DFT results

Pd5CuP (P4/mmm) by DFT-r2SCAN → energy above the convex hull 11 meV/atom, atomisation energy per atom 4.30 eV/atom, density of states at the Fermi energy 0.42 per eV per atom, bare Sommerfeld coefficient 6.93 mJ/(mol K²), mass density 10.23 g/cm3
NiRh3 (R-3m) by PBEsol+DMFT → Sommerfeld coefficient 24.396 mJ/(mol K²)
Si3TiY (P6_3/mmc) by DFT-r2SCAN → energy above the convex hull 73 meV/atom, atomisation energy per atom 5.20 eV/atom, density of states at the Fermi energy 0.25 per eV per atom, bare Sommerfeld coefficient 2.90 mJ/(mol K²), mass density 4.06 g/cm3
TiMoSi2C4 (P3m1), at 4 GPa by PBEsol+DMFT → Sommerfeld coefficient 3.672 mJ/(mol K²)
CoPt3 (Pmm2) by DFT-r2SCAN → energy above the convex hull 102 meV/atom, atomisation energy per atom 5.47 eV/atom, density of states at the Fermi energy 1.06 per eV per atom, bare Sommerfeld coefficient 10.00 mJ/(mol K²), mass density 18.34 g/cm3, heat of formation with spin-orbit effects included -0.021 eV/atom
2H-MoSe2 by r²SCAN+rVV10 → heat capacity at constant volume (50 K) 14.4 J/(mol K), heat capacity at constant volume (100 K) 39.3 J/(mol K), heat capacity at constant volume (200 K) 61.8 J/(mol K), heat capacity at constant volume (298 K) 68.4 J/(mol K), heat capacity at constant volume (600 K) 73.2 J/(mol K), heat capacity at constant volume (1000 K) 74.1 J/(mol K); vs measured: heat capacity = 70.584 J/(mol K) (298.15 K)
α-GeS by r²SCAN+rVV10 → equilibrium volume at room temperature 21.30 A^3/atom, ρ(300 K) 4.08 g/cm3, static bulk modulus 26 GPa, bulk modulus K at T = 0 K 26 GPa, bulk modulus K at room temperature 24 GPa, isobaric heat capacity at room temperature 46.4 J/(mol K); vs measured: volume = 20.54 Å³/atom (diffraction), density = 4.24 g/cm³ (orthorhombic, single crystal, calculated from X-ray cell), bulk modulus = 40.7 GPa (alpha-SnS type), heat capacity = 47.4 J/(mol K) (298 K)
FeRuScTa (F-43m) by DFT-r2SCAN → energy above the convex hull 89 meV/atom, atomisation energy per atom 6.05 eV/atom, density of states at the Fermi energy 0.25 per eV per atom, bare Sommerfeld coefficient 2.40 mJ/(mol K²), mass density 10.48 g/cm3, heat of formation with spin-orbit effects included -0.320 eV/atom
Al3MnTi2 (P6_3/mmc) by DFT-r2SCAN → energy above the convex hull 29 meV/atom, atomisation energy per atom 4.28 eV/atom, density of states at the Fermi energy 0.42 per eV per atom, bare Sommerfeld coefficient 5.88 mJ/(mol K²), mass density 4.11 g/cm3
PtSrZr (P4/nmm) by DFT-r2SCAN → energy above the convex hull 25 meV/atom, atomisation energy per atom 5.17 eV/atom, density of states at the Fermi energy 0.78 per eV per atom, bare Sommerfeld coefficient 5.49 mJ/(mol K²), mass density 7.51 g/cm3, heat of formation with spin-orbit effects included -0.783 eV/atom
CoCuPt2(11-20) (R3m), 6.7 Å slab by PBEsol+DMFT → Sommerfeld coefficient 95.52 mJ/(mol K²)
P2Se6Sn2 (P2_1/c) by r²SCAN+rVV10 → S_vib at 50 K 74 J/(mol K), S_vib at 100 K 171 J/(mol K), S_vib at 200 K 305 J/(mol K), S_vib at 298 K 394 J/(mol K), S_vib at 600 K 561 J/(mol K), S_vib at 1000 K 686 J/(mol K)
Fe3Ir (P63/mmc) by DFT-r2SCAN → energy above the convex hull 167 meV/atom, atomisation energy per atom 5.28 eV/atom, density of states at the Fermi energy 0.75 per eV per atom, bare Sommerfeld coefficient 7.04 mJ/(mol K²), mass density 11.89 g/cm3, heat of formation with spin-orbit effects included 0.003 eV/atom
Cl9Cr2MnRb3 (P-3m1) by r²SCAN+U+rVV10 → energy above the convex hull 11 meV/atom, density of states at the Fermi energy 0.09 per eV per atom, bare Sommerfeld coefficient 3.3 mJ/(mol K²), mass density 3.29 g/cm3
GeTi2 (I4/mcm) by DFT-r2SCAN → energy above the convex hull 60 meV/atom, atomisation energy per atom 5.03 eV/atom, density of states at the Fermi energy 0.43 per eV per atom, bare Sommerfeld coefficient 3.06 mJ/(mol K²), mass density 5.77 g/cm3
Cu2PtZn (P4/mmm) by DFT-r2SCAN → energy above the convex hull 0.0 meV/atom, atomisation energy per atom 4.07 eV/atom, density of states at the Fermi energy 0.19 per eV per atom, bare Sommerfeld coefficient 1.84 mJ/(mol K²), mass density 12.5 g/cm3, heat of formation with spin-orbit effects included -0.319 eV/atom
InMg2 (Pmmn) by DFT-r2SCAN → energy above the convex hull 9 meV/atom, atomisation energy per atom 2.06 eV/atom, density of states at the Fermi energy 0.31 per eV per atom, bare Sommerfeld coefficient 2.19 mJ/(mol K²), mass density 3.99 g/cm3
Al2As2GaP (P3m1) by DFT-PBEsol → lowest zone-center optical phonon frequency (negative if imaginary) 61.34 cm⁻¹, mean coefficient of linear thermal expansion at room temperature 4.034 ×10⁻⁶ K⁻¹, CTE perpendicular to c at room temperature 3.930 ×10⁻⁶ K⁻¹, linear thermal expansivity along c at room temperature 4.240 ×10⁻⁶ K⁻¹, mode-averaged Grüneisen parameter at room temperature 0.553, heat capacity at constant pressure (300 K) 132.42 J/(mol K)
LuN4Sc3 (P4/mmm) by PET-OMAD-S (machine-learned potential) → lowest zone-center optical phonon frequency (negative if imaginary) 134.2 cm⁻¹, mean coefficient of linear thermal expansion at room temperature 8.376 ×10⁻⁶ K⁻¹, CTE perpendicular to c at room temperature 8.012 ×10⁻⁶ K⁻¹, linear thermal expansivity along c at room temperature 9.105 ×10⁻⁶ K⁻¹, mode-averaged Grüneisen parameter at room temperature 1.746, heat capacity at constant pressure (300 K) 156.80 J/(mol K)
B11 TiAu (P4/nmm) by PBEsol+DMFT → Sommerfeld coefficient 2.916 mJ/(mol K²)
amorphous Co55Sc6B30P9 (at.%) by DFT-r2SCAN (remark: a learned potential made the glass) → S_vib(300 K) 2.54 k_B per atom, zero-point energy 59.6 meV/atom
Tl2Mn3Cl8 (C2/m) by r²SCAN+U+rVV10 → S_vib at 50 K 98 J/(mol K), S_vib at 100 K 224 J/(mol K), S_vib at 200 K 408 J/(mol K), S_vib at 298 K 530 J/(mol K), S_vib at 600 K 751 J/(mol K), S_vib at 1000 K 915 J/(mol K)
Al2B2Ru3(100) (Cmmm), 4.5 Å slab by PBEsol+DMFT → Sommerfeld coefficient 16.849 mJ/(mol K²)
InPd3Pt4 (C2/m) by DFT-r2SCAN → energy above the convex hull 26 meV/atom, atomisation energy per atom 4.92 eV/atom, density of states at the Fermi energy 1.09 per eV per atom, bare Sommerfeld coefficient 20.48 mJ/(mol K²), mass density 16.16 g/cm3, heat of formation with spin-orbit effects included -0.230 eV/atom